orthorhombic perovskite HoGaO3
functional: harmonic phonons in HSE06 (as a correction to r2SCAN's)
vibrational contribution to the entropy at T = 298 K at the HSE06 level: 99.5 J/(mol K)
isochoric phonon heat capacity at 298 K (harmonic, HSE06 hybrid functional): 97.5 J/(mol K)
ω_upper/ω_lower of the lowest phonon gap (HSE06, 1 if none): 1.05
maximum HSE06 phonon frequency at Γ (no NAC): 686 cm-1
HSE06 most negative phonon frequency (0 if no imaginary modes): 0 cm-1
lowest ω_opt(Γ) from HSE06 (< 0 if imaginary): 85 cm-1

Be2Sn2As3P [C2]
functional: harmonic phonons in HSE06 (as a correction to r2SCAN's)
vibrational contribution to the entropy at T = 298 K at the HSE06 level: 214.4 J/(mol K)
isochoric phonon heat capacity at 298 K (harmonic, HSE06 hybrid functional): 170.4 J/(mol K)
ω_upper/ω_lower of the lowest phonon gap (HSE06, 1 if none): 1.19
maximum HSE06 phonon frequency at Γ (no NAC): 557 cm-1
HSE06 most negative phonon frequency (0 if no imaginary modes): 0 cm-1
lowest ω_opt(Γ) from HSE06 (< 0 if imaginary): 89 cm-1

ceria (CeO2) [#225]
functional: harmonic phonons in HSE06 (as a correction to r2SCAN's)
vibrational contribution to the entropy at T = 298 K at the HSE06 level: 63.9 J/(mol K)
isochoric phonon heat capacity at 298 K (harmonic, HSE06 hybrid functional): 61.2 J/(mol K)
ω_upper/ω_lower of the lowest phonon gap (HSE06, 1 if none): 1.11
maximum HSE06 phonon frequency at Γ (no NAC): 451 cm-1
HSE06 most negative phonon frequency (0 if no imaginary modes): 0 cm-1
lowest ω_opt(Γ) from HSE06 (< 0 if imaginary): 266 cm-1
measured: standard entropy = 62.31 J/(mol K) (298.15 K, evaluated compilation), heat capacity = 61.5 J/(mol K) (298 K), highest zone-centre phonon = 464 cm⁻¹ (cubic fluorite, ceramic, 300 K, Raman scattering)

delafossite CuGaO2 [R-3m]
functional: harmonic phonons in HSE06 (as a correction to r2SCAN's)
vibrational contribution to the entropy at T = 298 K at the HSE06 level: 81.2 J/(mol K)
isochoric phonon heat capacity at 298 K (harmonic, HSE06 hybrid functional): 76.8 J/(mol K)
ω_upper/ω_lower of the lowest phonon gap (HSE06, 1 if none): 1.12
maximum HSE06 phonon frequency at Γ (no NAC): 729 cm-1
HSE06 most negative phonon frequency (0 if no imaginary modes): 0 cm-1
lowest ω_opt(Γ) from HSE06 (< 0 if imaginary): 130 cm-1
measured: standard entropy = 83.3 J/(mol K) (298 K), highest zone-centre phonon = 729 cm⁻¹ (rhombohedral delafossite, Raman spectroscopy)

orthorhombic BaGeO3 [#19]
functional: harmonic phonons in HSE06 (as a correction to r2SCAN's)
vibrational contribution to the entropy at T = 298 K at the HSE06 level: 126.5 J/(mol K)
isochoric phonon heat capacity at 298 K (harmonic, HSE06 hybrid functional): 97.0 J/(mol K)
ω_upper/ω_lower of the lowest phonon gap (HSE06, 1 if none): 1.08
maximum HSE06 phonon frequency at Γ (no NAC): 829 cm-1
HSE06 most negative phonon frequency (0 if no imaginary modes): 0 cm-1
lowest ω_opt(Γ) from HSE06 (< 0 if imaginary): 40 cm-1

trigonal SrRu2O6 (strontium ruthenium oxide) [#162]
functional: harmonic phonons in HSE06 (as a correction to r2SCAN's, with PBEsol+U's Born charges)
vibrational contribution to the entropy at T = 298 K at the HSE06 level: 173.7 J/(mol K)
isochoric phonon heat capacity at 298 K (harmonic, HSE06 hybrid functional): 168.3 J/(mol K)
ω_upper/ω_lower of the lowest phonon gap (HSE06, 1 if none): 1.06
maximum HSE06 phonon frequency at Γ (no NAC): 693 cm-1
HSE06 most negative phonon frequency (0 if no imaginary modes): 0 cm-1
lowest ω_opt(Γ) from HSE06 (< 0 if imaginary): 122 cm-1
measured: highest zone-centre phonon = 632.5 cm⁻¹ (layered hexagonal, Ru honeycomb, powder, 300 K, polarized Raman)

hexagonal MoN2 (molybdenum nitride) [#187]
functional: harmonic phonons in HSE06 (as a correction to r2SCAN's)
vibrational contribution to the entropy at T = 298 K at the HSE06 level: 29.1 J/(mol K)
isochoric phonon heat capacity at 298 K (harmonic, HSE06 hybrid functional): 42.6 J/(mol K)
ω_upper/ω_lower of the lowest phonon gap (HSE06, 1 if none): 1.29
maximum HSE06 phonon frequency at Γ (no NAC): 1161 cm-1
HSE06 most negative phonon frequency (0 if no imaginary modes): 0 cm-1
lowest ω_opt(Γ) from HSE06 (< 0 if imaginary): 598 cm-1

orthorhombic BaLa2O4 (barium lanthanum oxide) [#62]
functional: harmonic phonons in HSE06 (as a correction to r2SCAN's)
vibrational contribution to the entropy at T = 298 K at the HSE06 level: 204.4 J/(mol K)
isochoric phonon heat capacity at 298 K (harmonic, HSE06 hybrid functional): 155.4 J/(mol K)
ω_upper/ω_lower of the lowest phonon gap (HSE06, 1 if none): 1.13
maximum HSE06 phonon frequency at Γ (no NAC): 547 cm-1
HSE06 most negative phonon frequency (0 if no imaginary modes): 0 cm-1
lowest ω_opt(Γ) from HSE06 (< 0 if imaginary): 38 cm-1

Ruddlesden-Popper Ba2ZrO4
functional: harmonic phonons in HSE06 (as a correction to r2SCAN's)
vibrational contribution to the entropy at T = 298 K at the HSE06 level: 196.7 J/(mol K)
isochoric phonon heat capacity at 298 K (harmonic, HSE06 hybrid functional): 149.8 J/(mol K)
ω_upper/ω_lower of the lowest phonon gap (HSE06, 1 if none): 1.08
maximum HSE06 phonon frequency at Γ (no NAC): 541 cm-1
HSE06 most negative phonon frequency (0 if no imaginary modes): 0 cm-1
lowest ω_opt(Γ) from HSE06 (< 0 if imaginary): 79 cm-1

orthorhombic MoO3 (molybdenum oxide) [#60]
functional: harmonic phonons in HSE06 (as a correction to r2SCAN's)
vibrational contribution to the entropy at T = 298 K at the HSE06 level: 75.6 J/(mol K)
isochoric phonon heat capacity at 298 K (harmonic, HSE06 hybrid functional): 71.6 J/(mol K)
ω_upper/ω_lower of the lowest phonon gap (HSE06, 1 if none): 1
maximum HSE06 phonon frequency at Γ (no NAC): 1081 cm-1
HSE06 most negative phonon frequency (0 if no imaginary modes): 0 cm-1
lowest ω_opt(Γ) from HSE06 (< 0 if imaginary): 25 cm-1
measured: MoO3 (Pnma): standard entropy = 77.72 J/(mol K) (298.15 K, evaluated compilation), heat capacity = 75 J/(mol K) (298.15 K, evaluated compilation), highest zone-centre phonon = 996 cm⁻¹ (298 K, b_u Mo-O stretch, infrared)

Cu2ZnSiTe2S2 [C2]
functional: harmonic phonons in HSE06 (as a correction to r2SCAN's)
vibrational contribution to the entropy at T = 298 K at the HSE06 level: 272.0 J/(mol K)
isochoric phonon heat capacity at 298 K (harmonic, HSE06 hybrid functional): 183.2 J/(mol K)
ω_upper/ω_lower of the lowest phonon gap (HSE06, 1 if none): 1.06
maximum HSE06 phonon frequency at Γ (no NAC): 481 cm-1
HSE06 most negative phonon frequency (0 if no imaginary modes): 0 cm-1
lowest ω_opt(Γ) from HSE06 (< 0 if imaginary): 66 cm-1

orthorhombic CrO2 (chromium oxide) [#62]
functional: HSE06, harmonic
vibrational contribution to the entropy at T = 298 K at the HSE06 level: 40.5 J/(mol K)
ω_upper/ω_lower of the lowest phonon gap (HSE06, 1 if none): 1
maximum HSE06 phonon frequency at Γ (no NAC): 791 cm-1
HSE06 most negative phonon frequency (0 if no imaginary modes): 0 cm-1
lowest ω_opt(Γ) from HSE06 (< 0 if imaginary): 59 cm-1
average phonon frequency (HSE06): 437 cm-1
measured: CrO2 (P42/mnm): standard entropy = 51.045 J/(mol K) (298 K), highest zone-centre phonon = 682 cm⁻¹ (polarized Raman spectroscopy)

NaCl-type SrO
functional: harmonic phonons in HSE06 (as a correction to r2SCAN's)
vibrational contribution to the entropy at T = 298 K at the HSE06 level: 55.0 J/(mol K)
isochoric phonon heat capacity at 298 K (harmonic, HSE06 hybrid functional): 44.8 J/(mol K)
ω_upper/ω_lower of the lowest phonon gap (HSE06, 1 if none): 1
maximum HSE06 phonon frequency at Γ (no NAC): 207 cm-1
HSE06 most negative phonon frequency (0 if no imaginary modes): 0 cm-1
lowest ω_opt(Γ) from HSE06 (< 0 if imaginary): 207 cm-1
measured: standard entropy = 55.5 J/(mol K) (cubic, 298 K), heat capacity = 45 J/(mol K) (298.15 K, evaluated compilation), highest zone-centre phonon = 224 cm⁻¹

rhombohedral Cd2SiO4 [#148]
functional: harmonic phonons in HSE06 (as a correction to r2SCAN's)
remark: relaxed again to a volume 9% larger than its try's
vibrational contribution to the entropy at T = 298 K at the HSE06 level: 159.6 J/(mol K)
isochoric phonon heat capacity at 298 K (harmonic, HSE06 hybrid functional): 127.4 J/(mol K)
ω_upper/ω_lower of the lowest phonon gap (HSE06, 1 if none): 1.11
maximum HSE06 phonon frequency at Γ (no NAC): 963 cm-1
HSE06 most negative phonon frequency (0 if no imaginary modes): 0 cm-1
lowest ω_opt(Γ) from HSE06 (< 0 if imaginary): 37 cm-1

tetragonal BaCu2O2 (barium copper oxide) [#141]
functional: harmonic phonons in HSE06 (as a correction to r2SCAN's)
vibrational contribution to the entropy at T = 298 K at the HSE06 level: 159.0 J/(mol K)
isochoric phonon heat capacity at 298 K (harmonic, HSE06 hybrid functional): 107.0 J/(mol K)
ω_upper/ω_lower of the lowest phonon gap (HSE06, 1 if none): 1.61
maximum HSE06 phonon frequency at Γ (no NAC): 607 cm-1
HSE06 most negative phonon frequency (0 if no imaginary modes): 0 cm-1
lowest ω_opt(Γ) from HSE06 (< 0 if imaginary): 59 cm-1

alpha-Ga4GeO8 [#12]
functional: harmonic phonons in HSE06 (as a correction to r2SCAN's)
vibrational contribution to the entropy at T = 298 K at the HSE06 level: 213 J/(mol K)
isochoric phonon heat capacity at 298 K (harmonic, HSE06 hybrid functional): 233 J/(mol K)
ω_upper/ω_lower of the lowest phonon gap (HSE06, 1 if none): 1.03
maximum HSE06 phonon frequency at Γ (no NAC): 831 cm-1
HSE06 most negative phonon frequency (0 if no imaginary modes): 0 cm-1
lowest ω_opt(Γ) from HSE06 (< 0 if imaginary): 111 cm-1

monoclinic Al10Si2O19 [#6]
functional: harmonic phonons in HSE06 (as a correction to r2SCAN's)
vibrational contribution to the entropy at T = 298 K at the HSE06 level: 375 J/(mol K)
isochoric phonon heat capacity at 298 K (harmonic, HSE06 hybrid functional): 480 J/(mol K)
ω_upper/ω_lower of the lowest phonon gap (HSE06, 1 if none): 1.03
maximum HSE06 phonon frequency at Γ (no NAC): 1239 cm-1
HSE06 most negative phonon frequency (0 if no imaginary modes): 0 cm-1
lowest ω_opt(Γ) from HSE06 (< 0 if imaginary): 67 cm-1

Ba2ZnAs2 [Ibam]
functional: harmonic phonons in HSE06 (as a correction to r2SCAN's)
vibrational contribution to the entropy at T = 298 K at the HSE06 level: 218.5 J/(mol K)
isochoric phonon heat capacity at 298 K (harmonic, HSE06 hybrid functional): 121.5 J/(mol K)
ω_upper/ω_lower of the lowest phonon gap (HSE06, 1 if none): 1
maximum HSE06 phonon frequency at Γ (no NAC): 194 cm-1
HSE06 most negative phonon frequency (0 if no imaginary modes): 0 cm-1
lowest ω_opt(Γ) from HSE06 (< 0 if imaginary): 63 cm-1

rhombohedral CaSn(BO3)2 [#148]
functional: harmonic phonons in HSE06 (as a correction to r2SCAN's)
vibrational contribution to the entropy at T = 298 K at the HSE06 level: 147 J/(mol K)
isochoric phonon heat capacity at 298 K (harmonic, HSE06 hybrid functional): 156 J/(mol K)
ω_upper/ω_lower of the lowest phonon gap (HSE06, 1 if none): 1.16
maximum HSE06 phonon frequency at Γ (no NAC): 1261 cm-1
HSE06 most negative phonon frequency (0 if no imaginary modes): 0 cm-1
lowest ω_opt(Γ) from HSE06 (< 0 if imaginary): 174 cm-1

Gd3GaO6 [Cmc21]
functional: harmonic phonons in HSE06 (as a correction to r2SCAN's, with PBEsol's Born charges)
vibrational contribution to the entropy at T = 298 K at the HSE06 level: 221 J/(mol K)
isochoric phonon heat capacity at 298 K (harmonic, HSE06 hybrid functional): 201 J/(mol K)
ω_upper/ω_lower of the lowest phonon gap (HSE06, 1 if none): 1.09
maximum HSE06 phonon frequency at Γ (no NAC): 672 cm-1
HSE06 most negative phonon frequency (0 if no imaginary modes): 0 cm-1
lowest ω_opt(Γ) from HSE06 (< 0 if imaginary): 71 cm-1

monoclinic SrCd3O4 (strontium cadmium oxide) [#13]
functional: harmonic phonons in HSE06 (as a correction to r2SCAN's)
vibrational contribution to the entropy at T = 298 K at the HSE06 level: 224.8 J/(mol K)
isochoric phonon heat capacity at 298 K (harmonic, HSE06 hybrid functional): 176.8 J/(mol K)
ω_upper/ω_lower of the lowest phonon gap (HSE06, 1 if none): 1
maximum HSE06 phonon frequency at Γ (no NAC): 471 cm-1
HSE06 most negative phonon frequency (0 if no imaginary modes): 0 cm-1
lowest ω_opt(Γ) from HSE06 (< 0 if imaginary): 89 cm-1

RbGdW2O8 [C2/c]
functional: harmonic phonons in HSE06 (as a correction to r2SCAN's, with PBEsol+U's Born charges)
vibrational contribution to the entropy at T = 298 K at the HSE06 level: 265 J/(mol K)
isochoric phonon heat capacity at 298 K (harmonic, HSE06 hybrid functional): 227 J/(mol K)
ω_upper/ω_lower of the lowest phonon gap (HSE06, 1 if none): 1.06
maximum HSE06 phonon frequency at Γ (no NAC): 965 cm-1
HSE06 most negative phonon frequency (0 if no imaginary modes): 0 cm-1
lowest ω_opt(Γ) from HSE06 (< 0 if imaginary): 67 cm-1

clinopyroxene MgGeO3 [C2/c]
functional: harmonic phonons in HSE06 (as a correction to r2SCAN's)
vibrational contribution to the entropy at T = 298 K at the HSE06 level: 78.5 J/(mol K)
isochoric phonon heat capacity at 298 K (harmonic, HSE06 hybrid functional): 88.5 J/(mol K)
ω_upper/ω_lower of the lowest phonon gap (HSE06, 1 if none): 1.02
maximum HSE06 phonon frequency at Γ (no NAC): 867 cm-1
HSE06 most negative phonon frequency (0 if no imaginary modes): 0 cm-1
lowest ω_opt(Γ) from HSE06 (< 0 if imaginary): 119 cm-1
measured: highest zone-centre phonon = 859 cm⁻¹ (powder, micro-Raman spectroscopy); MgGeO3 (phase not stated): standard entropy = 70.5 J/(mol K) (298 K)

orthorhombic ZnSiN2
functional: harmonic phonons in HSE06 (as a correction to r2SCAN's)
vibrational contribution to the entropy at T = 298 K at the HSE06 level: 53.6 J/(mol K)
isochoric phonon heat capacity at 298 K (harmonic, HSE06 hybrid functional): 62.4 J/(mol K)
ω_upper/ω_lower of the lowest phonon gap (HSE06, 1 if none): 1.22
maximum HSE06 phonon frequency at Γ (no NAC): 959 cm-1
HSE06 most negative phonon frequency (0 if no imaginary modes): 0 cm-1
lowest ω_opt(Γ) from HSE06 (< 0 if imaginary): 147 cm-1

MnGa2O4 [Fd-3m]
functional: harmonic phonons in HSE06 (as a correction to r2SCAN's, with PBEsol+U's Born charges)
vibrational contribution to the entropy at T = 298 K at the HSE06 level: 123.9 J/(mol K)
isochoric phonon heat capacity at 298 K (harmonic, HSE06 hybrid functional): 133.0 J/(mol K)
ω_upper/ω_lower of the lowest phonon gap (HSE06, 1 if none): 1.06
maximum HSE06 phonon frequency at Γ (no NAC): 712 cm-1
HSE06 most negative phonon frequency (0 if no imaginary modes): 0 cm-1
lowest ω_opt(Γ) from HSE06 (< 0 if imaginary): 138 cm-1

monoclinic Ca2Zr3O8 (calcium zirconium oxide) [#12]
functional: harmonic phonons in HSE06 (as a correction to r2SCAN's)
vibrational contribution to the entropy at T = 298 K at the HSE06 level: 247 J/(mol K)
isochoric phonon heat capacity at 298 K (harmonic, HSE06 hybrid functional): 252 J/(mol K)
ω_upper/ω_lower of the lowest phonon gap (HSE06, 1 if none): 1
maximum HSE06 phonon frequency at Γ (no NAC): 654 cm-1
HSE06 most negative phonon frequency (0 if no imaginary modes): 0 cm-1
lowest ω_opt(Γ) from HSE06 (< 0 if imaginary): 113 cm-1

orthorhombic Sr4MnTiO8 (strontium manganese titanium oxide) [#65]
functional: harmonic phonons in HSE06 (as a correction to r2SCAN's, with PBEsol+U's Born charges)
vibrational contribution to the entropy at T = 298 K at the HSE06 level: 300 J/(mol K)
isochoric phonon heat capacity at 298 K (harmonic, HSE06 hybrid functional): 283 J/(mol K)
ω_upper/ω_lower of the lowest phonon gap (HSE06, 1 if none): 1
maximum HSE06 phonon frequency at Γ (no NAC): 818 cm-1
HSE06 most negative phonon frequency (0 if no imaginary modes): 0 cm-1
lowest ω_opt(Γ) from HSE06 (< 0 if imaginary): 119 cm-1

BaGa2B2O7 [Cmcm]
functional: harmonic phonons in HSE06 (as a correction to r2SCAN's)
vibrational contribution to the entropy at T = 298 K at the HSE06 level: 217 J/(mol K)
isochoric phonon heat capacity at 298 K (harmonic, HSE06 hybrid functional): 197 J/(mol K)
ω_upper/ω_lower of the lowest phonon gap (HSE06, 1 if none): 1.02
maximum HSE06 phonon frequency at Γ (no NAC): 1407 cm-1
HSE06 most negative phonon frequency (0 if no imaginary modes): 0 cm-1
lowest ω_opt(Γ) from HSE06 (< 0 if imaginary): 62 cm-1

orthorhombic MgSn2O5 (magnesium tin oxide) [#63]
functional: harmonic phonons in HSE06 (as a correction to r2SCAN's)
vibrational contribution to the entropy at T = 298 K at the HSE06 level: 143.2 J/(mol K)
isochoric phonon heat capacity at 298 K (harmonic, HSE06 hybrid functional): 148.8 J/(mol K)
ω_upper/ω_lower of the lowest phonon gap (HSE06, 1 if none): 1
maximum HSE06 phonon frequency at Γ (no NAC): 763 cm-1
HSE06 most negative phonon frequency (0 if no imaginary modes): 0 cm-1
lowest ω_opt(Γ) from HSE06 (< 0 if imaginary): 87 cm-1

antifluorite Li2Se [#225]
functional: harmonic phonons in HSE06 (as a correction to r2SCAN's)
vibrational contribution to the entropy at T = 298 K at the HSE06 level: 75.3 J/(mol K)
isochoric phonon heat capacity at 298 K (harmonic, HSE06 hybrid functional): 65.4 J/(mol K)
ω_upper/ω_lower of the lowest phonon gap (HSE06, 1 if none): 1.52
maximum HSE06 phonon frequency at Γ (no NAC): 348 cm-1
HSE06 most negative phonon frequency (0 if no imaginary modes): 0 cm-1
lowest ω_opt(Γ) from HSE06 (< 0 if imaginary): 280 cm-1
measured: standard entropy = 71.13 J/(mol K) (298.15 K), heat capacity = 71.47 J/(mol K) (298.15 K)

rhombohedral Y3VO6 (yttrium vanadium oxide) [#148]
functional: harmonic phonons in HSE06 (with PBEsol+U's Born charges)
vibrational contribution to the entropy at T = 298 K at the HSE06 level: 191 J/(mol K)
isochoric phonon heat capacity at 298 K (harmonic, HSE06 hybrid functional): 198 J/(mol K)
ω_upper/ω_lower of the lowest phonon gap (HSE06, 1 if none): 1.02
maximum HSE06 phonon frequency at Γ (no NAC): 644 cm-1
HSE06 most negative phonon frequency (0 if no imaginary modes): 0 cm-1
lowest ω_opt(Γ) from HSE06 (< 0 if imaginary): 112 cm-1

Mg6SiO8 [Fm-3m]
functional: harmonic phonons in HSE06 (as a correction to r2SCAN's)
vibrational contribution to the entropy at T = 298 K at the HSE06 level: 186 J/(mol K)
isochoric phonon heat capacity at 298 K (harmonic, HSE06 hybrid functional): 260 J/(mol K)
ω_upper/ω_lower of the lowest phonon gap (HSE06, 1 if none): 1
maximum HSE06 phonon frequency at Γ (no NAC): 670 cm-1
HSE06 most negative phonon frequency (0 if no imaginary modes): 0 cm-1
lowest ω_opt(Γ) from HSE06 (< 0 if imaginary): 217 cm-1